When W5Mo (P-3m1) is calculated with EAM (force field), the mean atomic volume is 15.9 Å³ per atom.
We ran DFT (r2SCAN) on NbO12P4 (C2/c) and found that its mean atomic volume is 13.2 Å³ per atom.
When AlRh (P2_13) is calculated with DFT (r2SCAN), the mean atomic volume is 13.7 Å³ per atom.
When PRu (P2_1/c) is calculated with DFT (r2SCAN), the mean atomic volume is 13.4 Å³ per atom.
We ran DFT (PBEsol) on fcc H2Y and found that its mean atomic volume is 11.4 Å³ per atom. In the lab, it shows a volume of 11.71 Å³/atom (diffraction).
We ran DFT (r2SCAN) on HfMg2O6Ti (R3) and found that its mean atomic volume is 10.8 Å³ per atom.
We ran r2SCAN+rVV10 on LiS4Sm2Tl (Cmcm) and found that its mean atomic volume is 24.4 Å³ per atom.
When CoS6Ti3 (R3) (ordering with R3 symmetry, 55% of pairs unlike) is calculated with DFT (PBEsol), the mean atomic volume is 16.6 Å³ per atom.
We ran DFT (PBEsol) on Hf2O8VZr (P-42m) and found that its mean atomic volume is 10.6 Å³ per atom.
We ran r2SCAN+SOC on AlBa2Zn (R3m) and found that its mean atomic volume is 41.2 Å³ per atom.
We ran DFT (r2SCAN) on ZrTi2Fe4As4 (Pm) and found that its mean atomic volume is 15.8 Å³ per atom.
We ran rev-vdW-DF2 on AsCs2Li2 (R-3m) and found that its mean atomic volume is 38.8 Å³ per atom.
When Li2TlGaO4 (I-42m) is calculated with DFT (r2SCAN), the mean atomic volume is 11.9 Å³ per atom.
When Hf4HgPt4Zn3 (P-1) is calculated with MACE-MPA-0 (machine-learned potential), the mean atomic volume is 17.7 Å³ per atom.
We ran r2SCAN+rVV10 on C5H4O2S3 (P2_1/c) and found that its mean atomic volume is 12.2 Å³ per atom. As measured, it has a volume of 12.86 Å³/atom (223 K, diffraction).
When BaRaS6Sr4 (C2/m) is calculated with DFT (PBEsol), the mean atomic volume is 28.7 Å³ per atom.